* Sr4LaMn5O13 (space group Pm): r²SCAN+U shifted to the HSE06 gap calculated energy difference ΔE (absorption onset minus band gap) 0.17 eV, direct optical absorption onset E_onset at 10 μm⁻¹ 3.13 eV, 589 nm absorption coefficient due to k-conserving transitions 0.00 per μm, theoretical maximum power conversion efficiency of a 0.5 μm thick solar cell from direct absorption 6.8 %
* CsAg3SeS (space group P3m1): r²SCAN+rVV10 bulk/shear modulus ratio 1.70, longitudinal sound velocity 2.24 km/s, transverse wave speed cT 1.29 km/s, Debye velocity 1.43 km/s, TD 137 K, κ_min 0.28 W/(m·K)
* Ba2Ca3Si2N6 (space group P-1): an estimate of Ce³⁺'s light (r²SCAN+U ΔSCF and a learned potential's force constants, scaled to measurement) estimated photon energy of 5d → 4f emission from trivalent cerium 1.34 eV
* amorphous In0.58Sn0.21Zn0.21Ox: DFT-r2SCAN (remark: a learned potential made the glass) static dielectric constant ε0 14.7
* (110) Co3PdNi2 surface (space group P4/mmm), 7.1 Å thin film: HISS spin polarization around the Fermi energy 19.53 %
* CaFe2O4-type SrIn2O4, Sn_{In} center, Wyckoff position 4c at (0.08, 0.25, 0.89): r²SCAN with HSE06 band edges (remark: further charges may be stable) (+/0) defect level above the top of the valence band 3.44 eV, (+/0) defect level below the bottom of the conduction band 0.02 eV
* CaY2GeC (space group P4/mmm): DFT-HSE06 calculated VBM–CBM gap 0.00 eV
* AuBiO2 (space group C2/m), neutral Vac_{Au} center (site 2 of 2), 32-atom simulation cell, with respect to the elemental phases: DFT-PBEsol defect formation enthalpy ΔHf 0.57 eV